First-principles data

Y5HfN6 (C2/m) by r2SCAN => shear modulus 140 GPa, modulus of elasticity in tension 335 GPa
ScFeRu2C (P4/mmm) by r2SCAN => shear modulus 105 GPa, modulus of elasticity in tension 271 GPa, Poisson coefficient 0.29, mass per unit volume 8.09 g/cm3, bulk modulus (K) 217 GPa, Ranganathan–Ostoja-Starzewski anisotropy index 0.84
NbZr (No. 129) by r2SCAN => shear modulus 25.9 GPa, modulus of elasticity in tension 72.3 GPa, Poisson coefficient 0.40, mass per unit volume 7.43 g/cm3, bulk modulus (K) 116 GPa, Ranganathan–Ostoja-Starzewski anisotropy index 2.5
F₇Sb₂ (No. 11) by r2SCAN+rVV10 => shear modulus 12.8 GPa, modulus of elasticity in tension 33.0 GPa, Poisson coefficient 0.29, mass per unit volume 4.70 g/cm3, bulk modulus (K) 25.6 GPa, Ranganathan–Ostoja-Starzewski anisotropy index 2.2
WRu2 (P21/m) by r2SCAN+rVV10 => shear modulus 156 GPa, modulus of elasticity in tension 404 GPa
CuRbS₃Zr (No. 62) by r2SCAN => shear modulus 24 GPa, modulus of elasticity in tension 59 GPa
Cr₂Rh₉W (No. 160) by r2SCAN => shear modulus 137 GPa, modulus of elasticity in tension 349 GPa, Poisson coefficient 0.27, mass per unit volume 12.2 g/cm3, bulk modulus (K) 257 GPa, Ranganathan–Ostoja-Starzewski anisotropy index 0.18
Ni2IrTe6 (C2/m) by r2SCAN+rVV10 => shear modulus 30.2 GPa, modulus of elasticity in tension 76.6 GPa, Poisson coefficient 0.27, mass per unit volume 8.50 g/cm3, bulk modulus (K) 47.3 GPa, Ranganathan–Ostoja-Starzewski anisotropy index 1.7
BaIn₄Pd₂Sr (No. 38) by r2SCAN => shear modulus 23.0 GPa, modulus of elasticity in tension 59.2 GPa, Poisson coefficient 0.29, mass per unit volume 7.16 g/cm3, bulk modulus (K) 41.5 GPa, Ranganathan–Ostoja-Starzewski anisotropy index 1.2
As₂MnO₈Zr (No. 119) by r2SCAN+U => shear modulus 68.1 GPa, modulus of elasticity in tension 179 GPa, Poisson coefficient 0.31, mass per unit volume 4.97 g/cm3, bulk modulus (K) 155 GPa, Ranganathan–Ostoja-Starzewski anisotropy index 1.0
Ta3Nb2Al (Cmmm) by r2SCAN => shear modulus 62.6 GPa, modulus of elasticity in tension 168 GPa, Poisson coefficient 0.34, mass per unit volume 11.9 g/cm3, bulk modulus (K) 181 GPa, Ranganathan–Ostoja-Starzewski anisotropy index 0.42
Al₄AuRhSr₂ (No. 38) by r2SCAN => shear modulus 36.1 GPa, modulus of elasticity in tension 89.7 GPa, Poisson coefficient 0.24, mass per unit volume 5.34 g/cm3, bulk modulus (K) 55.5 GPa, Ranganathan–Ostoja-Starzewski anisotropy index 0.72
CaInBr3 (Cmcm) by r2SCAN+rVV10 => shear modulus 10.2 GPa, modulus of elasticity in tension 26.8 GPa, Poisson coefficient 0.31, mass per unit volume 4.13 g/cm3, bulk modulus (K) 23.1 GPa, Ranganathan–Ostoja-Starzewski anisotropy index 0.66
K2TlIn3O6 (C2/m) by r2SCAN => shear modulus 51 GPa, modulus of elasticity in tension 131 GPa
Ba₂FeO₆Pt (No. 225) by r2SCAN+U => shear modulus 84.4 GPa, modulus of elasticity in tension 216 GPa, Poisson coefficient 0.28, mass per unit volume 7.91 g/cm3, bulk modulus (K) 163 GPa, Ranganathan–Ostoja-Starzewski anisotropy index 0.13
Rh₃SbZn₂ (No. 164) by r2SCAN => shear modulus 48.7 GPa, modulus of elasticity in tension 134 GPa, Poisson coefficient 0.38, mass per unit volume 10.7 g/cm3, bulk modulus (K) 187 GPa, Ranganathan–Ostoja-Starzewski anisotropy index 2.7
MnCo2B (Cm) by r2SCAN => shear modulus 104 GPa, modulus of elasticity in tension 262 GPa
Mg2GaCrN4 (Pmn21) by r2SCAN => shear modulus 69.8 GPa, modulus of elasticity in tension 182 GPa, Poisson coefficient 0.31, mass per unit volume 4.00 g/cm3, bulk modulus (K) 156 GPa, Ranganathan–Ostoja-Starzewski anisotropy index 0.14
Ca₂GePt₂ (No. 15) by r2SCAN => shear modulus 38.0 GPa, modulus of elasticity in tension 99.3 GPa, Poisson coefficient 0.31, mass per unit volume 8.57 g/cm3, bulk modulus (K) 83.2 GPa, Ranganathan–Ostoja-Starzewski anisotropy index 0.60
Pd4Pt3Ga (C2/m) by r2SCAN => shear modulus 46.4 GPa, modulus of elasticity in tension 130 GPa, Poisson coefficient 0.40, mass per unit volume 15 g/cm3, bulk modulus (K) 213 GPa, Ranganathan–Ostoja-Starzewski anisotropy index 2.0
Ir₅Mo₃ (No. 38) by r2SCAN => shear modulus 202 GPa, modulus of elasticity in tension 508 GPa, Poisson coefficient 0.26, mass per unit volume 17.8 g/cm3, bulk modulus (K) 347 GPa, Ranganathan–Ostoja-Starzewski anisotropy index 0.04
Al₂RuSc (No. 11) by r2SCAN => shear modulus 50.6 GPa, modulus of elasticity in tension 133 GPa, Poisson coefficient 0.31, mass per unit volume 4.97 g/cm3, bulk modulus (K) 117 GPa, Ranganathan–Ostoja-Starzewski anisotropy index 1.1
GaInPd (No. 216) by r2SCAN => shear modulus 22 GPa, modulus of elasticity in tension 61 GPa
beta-B₂HfO₅ by r2SCAN => shear modulus 147 GPa, modulus of elasticity in tension 367 GPa, Poisson coefficient 0.25, mass per unit volume 6.85 g/cm3, bulk modulus (K) 237 GPa, Ranganathan–Ostoja-Starzewski anisotropy index 0.11 [expt.: bulk modulus = 223 GPa (single crystal, synchrotron single-crystal X-ray diffraction in a diamond anvil cell)]